formula, source, volume of the conventional unit cell
"BaH7C2PO8 (P21/c, 76 atoms per cell, 293 K, diffraction)", experimental, "803.8 Å³, or 10.58 Å³ per atom"
"Mn2Ga2S5 (trigonal, P-3m1, Z = 1, single crystal)", experimental, "182.6 Å³, or 20.29 Å³ per atom"
"MnCN2 (R-3m, hexagonal axes, Z = 3, 293 K, X-ray diffraction)", experimental, "140.1 Å³, or 11.68 Å³ per atom"
"BaDy2MnO5 (Pnma, 36 atoms per cell, diffraction)", experimental, "511.9 Å³, or 14.22 Å³ per atom"
"CaZnSiH2O5 (Cc, 40 atoms per cell, diffraction)", experimental, "422.4 Å³, or 10.56 Å³ per atom"
"FeS (tetragonal mackinawite, P4/nmm, 4 atoms per cell, powder)", experimental, "67.94 Å³, or 16.98 Å³ per atom"
"RbGd2CuSe4 (Cmcm, Z = 4, 153 K, diffraction)", experimental, "852.1 Å³, or 26.63 Å³ per atom"
"Li2Si2O5 (Ccc2, 36 atoms per cell, 293 K, diffraction)", experimental, "404.2 Å³, or 11.23 Å³ per atom"
"Bi12SiO20 (sillenite, I23, 66 atoms per cell, single crystal)", experimental, "1032 Å³, or 15.63 Å³ per atom"
"CuInTe2 (chalcopyrite, I-42d, Z = 4)", experimental, "476.6 Å³, or 29.79 Å³ per atom"
"Ca2MgWO6 (P21/c, Z = 2, 293 K, diffraction)", experimental, "232 Å³, or 11.60 Å³ per atom"
"GeO2 (P42/mnm, Z = 2, diffraction)", experimental, "55.57 Å³, or 9.26 Å³ per atom"